Simulation summary

double perovskite NiMnSc₂O₆ | r2SCAN+U | bulk modulus: 201 GPa
CaZn₃O₄ (space group P4̄3m) | PBEsol | computed smallest direct gap: 1.471 eV
SiClF₂ (space group P1̄) | HSE06 | computed least direct gap: 2.91 eV
Mg2SiO4 (space group Fd-3m), +1.6% biaxial strain in the (001) plane | PET-MAD-S 1.6 (machine-learned potential) | mean lattice thermal conductivity at 300 K: 21.72 W/(m K) | lattice thermal conductivity across the c axis at 300 K: 20.32 W/(m K) | lattice thermal conductivity along the c axis at 300 K: 24.50 W/(m K) | mean lattice thermal conductivity at 300 K with a single isotope of each element: 22.26 W/(m K) [lab value: unstrained Mg2SiO4 (forsterite, Pnma): thermal conductivity = 5.06 W/(m K) (293 K), thermal conductivity = 3.3 W/(m K) (ceramic), thermal conductivity = 3.46 W/(m K) (ceramic)]
K₂NiVBr₆ (space group P2₁/c) | r2SCAN+U | formation energy: -1.3 eV/atom
BaSi₇ (space group C2/m) | r2SCAN+rVV10 | magnetic moment: 0.0 μB/atom
Hg₃O (space group C2/c) | rev-vdW-DF2 | magnetic moment: 0.0 μB/atom
rock-salt LaP (space group Fm-3m) | r2SCAN+rVV10 | magnetic moment: 0.0 μB/atom
LaAcAg₂As₄ (space group Cmm2) | r2SCAN+rVV10 | formation energy: -1.0 eV/atom
RbTeO₃ (space group Fm3̄m) | r2SCAN | electron effective mass: 0.21 m_e
MnRuO₄ (space group I4₁md) | r2SCAN+U | density: 6.11 g/cm³
ScNi₃Ru₃P₄ (space group Pm) | PBEsol | formation energy: -0.8 eV/atom
Cu₄IBr₃ (space group P4̄3m) | GFN1-xTB (tight binding) | bulk modulus: 51 GPa
Sr₂Ca₂Mn₃O₉ (space group Imm2) | r2SCAN | largest atomic moment: 3.92 μB | magnetisation: 0.00 T | lead of parallel spins over the best other order: -151 meV per magnetic atom
KRu₂P₂ (space group I4/mmm) | r2SCAN | highest vibration at Γ, without the longitudinal shift: 380 cm⁻¹ | lowest optical vibration: 97 cm⁻¹ | root-mean-square frequency of the vibrations: 254 cm⁻¹
orthorhombic YMnO3 (space group Pnma) | r2SCAN+U+rVV10 | computed band gap: 0.5 eV [lab value: YMnO3 (P63cm): optical gap = 1.35 eV (powder, absorption edge)]